r2SCAN with HSE06 band edges gives a Ni-for-Zn substitution (Ni(Zn)) in rhombohedral ordered ZnSe0.25S0.75 (R3m) (site 3a at 0 0 0, in the growth that favours it most) a ΔHf (EF = E_VBM + Eg/2) of 0.28 eV.

Eliashberg theory (on r2SCAN's linear response, with PBEsol's spin-orbit correction) gives hexagonal W3B5 (P-62m) (spin-orbit: if heavy) a superconducting critical temperature Tc from the isotropic Eliashberg equations of 3.4 K, a r2SCAN superconducting critical temperature from the anisotropic Eliashberg equations with any spin–orbit coupling (SOC) correction applied of 4.4 K, a dimensionless e-ph coupling constant of 0.57, a logarithmic moment ω_log of the Eliashberg spectral function at the r2SCAN level, after any spin-orbit correction of 26.8 meV, an electronic heat capacity coefficient calculated with r2SCAN, after any correction for spin-orbit interaction of 9.39 mJ/(mol K²) and a clean-limit London penetration depth of 46 nm.

r2SCAN predicts that rhombohedral SrSnO3 (R-3c) has an energy offset between the first and second valence bands of 0.34 eV.

PBEsol predicts that monoclinic Na2InScSeS3 (Pm) (remark: doubtful) has a static εr of 17.

r2SCAN and r2SCAN+rVV10 predicts that orthorhombic CsDySiS4 (P2_12_12_1) has a static εr of 9.

r2SCAN+rVV10 gives a-SiCaOxNy (Si:Ca = 81:19, O:N = 62:38) (remark: a learned potential made the glass; the cells have voids) a constant-volume specific heat (harmonic approximation, 500 K) of 0.935 J/(g K) and a constant-volume specific heat (harmonic approximation, 600 K) of 0.995 J/(g K).

In experiments on GeTe (R3m), the shear modulus is 23.4 GPa (ultrasonic pulse-echo time of flight) and the Young's modulus is 50.9 GPa (resonant ultrasound spectroscopy at room temperature). r2SCAN+rVV10 gives rhombohedral GeTe (R-3m) a modulus of rigidity of 21 GPa and a Young's modulus E of 50 GPa.

r2SCAN + spin-orbit coupling gives p-type carriers in tetragonal ZnIn2SnSb4 (I-42m) (remark: The undoped crystal's own electrons and holes change the coefficient by 10 μV/K or more up to 10¹⁹ per cm³ at 300 K, up to 10¹⁹ at 600 K and up to 10²⁰ at 900 K, and the second set's often at heavier doping and lower temperature too. Those values, of which some even have their sign reversed, hang on the gap, and on giving electrons and holes the same relaxation time. r2SCAN usually makes a gap too narrow. HSE06 gives these bands a gap of 0.22 eV) a max. power factor/τ (Seebeck magnitude ≥ 100 μV/K, T = 600 K) of 13 ×10¹⁰ W/(m K² s) and a max. power factor/τ (Seebeck magnitude ≥ 100 μV/K, T = 900 K) of 27 ×10¹⁰ W/(m K² s).